Calculated properties

Task: estimate the r2SCAN+rVV10 result for monoclinic Br4 Cs1 Rb1 Zn1 (space group No. 11).
Answer: rms displacement at 298 K (Zn, a) 0.170 Å, rms displacement at 298 K (Zn, b) 0.173 Å, rms displacement at 298 K (Zn, c) 0.157 Å, rms displacement at 298 K (Br, a) 0.194 Å, rms displacement at 298 K (Br, b) 0.221 Å and rms displacement at 298 K (Br, c) 0.181 Å

Task: estimate the HSE06 hybrid DFT result for monoclinic K2 Pb1 S1 Se1 (space group No. 11).
Answer: theoretical least direct gap 1.98 eV, theoretical band gap with spin-orbit coupling 1.59 eV and theoretical least direct gap with spin-orbit coupling 1.81 eV

Q: What does r2SCAN shifted to the HSE06 gap give for monoclinic B2 Ba1 O6 Sr2 (space group No. 12)?
A: The refractive index at 589 nm (at 8° from c) is 1.70, the refractive index at 589 nm (along b) is 1.74 and the refractive index at 589 nm (nearly perpendicular to the bc plane) is 1.76.

Task: estimate the r2SCAN+rVV10 result for orthorhombic As2 Ga12 P9 Sb1 (space group No. 23).
Answer: shear modulus 54 GPa and Young's modulus 132 GPa

Q: What does r2SCAN with HSE06 band edges give for Mo<sub>V</sub> in monoclinic Ga1 O4 V1 (space group No. 12) (remark: further charges may be stable)?
A: The zero phonon line (hole capture at charge 0) is 2.92 eV.

Q: What does r2SCAN+rVV10 give for TbZrSb (space group I4/mmm)?
A: The volume is 25 Å³ per atom.

Task: estimate the r2SCAN+D3(BJ) result for simple cubic P (remark: doubtful).
Answer: shear modulus (Hill average) 58.95 GPa, Young's modulus (Hill average) 153.4 GPa and Poisson's ratio (Hill average) 0.301
When P (white, I-43m) is measured, the shear modulus is 1.77 GPa, the Young's modulus is 4.61 GPa and the Poisson's ratio is 0.335.

Q: What does r2SCAN meta-GGA give for monoclinic K2 O4 Sm1 Tb1 (space group No. 10)?
A: The electron effective mass is 0.72 electron masses.

Task: estimate the vdW-DF3-opt1 result for orthorhombic Ba6 Ge1 O2 Si1 (space group No. 44) (under an applied pressure of 2 GPa).
Answer: volume 29 Å³ per atom

Task: estimate the r2SCAN meta-GGA result for trigonal Ni3 Pt1 S6 Tl2 (space group No. 164).
Answer: distance to the next valence band 0.24 eV

Q: What does r2SCAN meta-GGA give for hexagonal Sc1 Sn6 V6 (space group No. 191)?
A: The elastic constant (C11) is 255 GPa, the elastic constant (C12) is 79.5 GPa, the elastic constant (C13) is 57.6 GPa, the elastic constant (C33) is 256 GPa and the elastic constant (C44) is 77.3 GPa.

Q: What does r2SCAN meta-GGA give for the Nb<sub>Hf</sub>–S<sub>O</sub> complex in monoclinic HfO<sub>2</sub> (remark: Nb_Hf–S_O(+7) may not be converged; a level of Nb_Hf–S_O may be missing)?
A: The metastable transition level above valence band (+7/+6) is 0.35 eV.

Task: estimate the r2SCAN+rVV10 result for monoclinic Ag1 Be1 Br4 Tl1 (space group No. 11).
Answer: nearest neighbours (Be–Br) 2.17 Å, nearest neighbours (Ag–Br) 2.67 Å and nearest neighbours (Tl–Br) 3.31 Å

Q: What does DFT-LDA give for chalcopyrite CuGaS<sub>2</sub> (space group No. 122)?
A: The volume is 18 Å³ per atom.
Experiment gives it a volume of 18.72 Å³/atom (diffraction).

Q: What does r2SCAN meta-GGA give for monoclinic Ba2 O13 Zr6 (space group No. 12)?
A: The elastic constant (C44) is 48.0 GPa, the elastic constant (C55) is 40.2 GPa, the elastic constant (C66) is 38.5 GPa, the elastic constant (C15) is 8.3 GPa, the elastic constant (C25) is 2.2 GPa and the elastic constant (C35) is 23.8 GPa.

Task: estimate the HSE06 hybrid DFT result for InN(11-20) (P6<sub>3</sub>mc) on BaTiO<sub>3</sub>(110) (P4mm) (remark: this method missed its lab check).
Answer: valence offset (film less substrate) 1.62 eV and conduction offset (film less substrate) -0.97 eV

Task: estimate the HSE06 hybrid DFT result for K3Lu3SeS5 (space group P31m).
Answer: formation energy -2.0 eV per atom

Q: What does r2SCAN meta-GGA give for La6Pt13Zn4 (space group Im-3m)?
A: The colour CIELAB (L*) is 75, the colour CIELAB (a*) is 2, the colour CIELAB (b*) is 6 and the colour CIELAB (C*) is 6.

Task: estimate the HSE06+D3 result for monoclinic CH<sub>7</sub>N<sub>7</sub>O<sub>4</sub> (space group No. 7).
Answer: theoretical smallest direct gap 3.938 eV

Task: estimate the r2SCAN meta-GGA result for tetragonal Bi2 Mg1 O6 Ti1 (space group No. 99).
Answer: hole mass (in the ab plane) 0.53 m_e and hole mass (along c) 3.9 m_e

Task: estimate the MEAM (force field) result for cubic Fe15 Pt1 (space group No. 221).
Answer: volume 12 Å³ per atom

Task: estimate the r2SCAN+rVV10 result for C10H20CaN2O8S2 (space group P-1).
Answer: bulk over shear modulus 2.10, longitudinal sound speed 4.65 km/s, transverse sound speed 2.51 km/s, mean sound speed 2.80 km/s, Debye temperature 401 K and minimum lattice thermal conductivity 1.2 W/(m K)

Task: estimate the r2SCAN meta-GGA result for tetragonal Ag4 La3 Mg1 (space group No. 123).
Answer: elastic constant (C11) 74.4 GPa, elastic constant (C12) 33.4 GPa, elastic constant (C13) 52.5 GPa, elastic constant (C33) 66.8 GPa, elastic constant (C44) 11.7 GPa and elastic constant (C66) 10.4 GPa

Q: What does r2SCAN meta-GGA give for monoclinic Au1 In2 (space group No. 11)?
A: The nearest neighbours (Au–In) is 2.74 Å.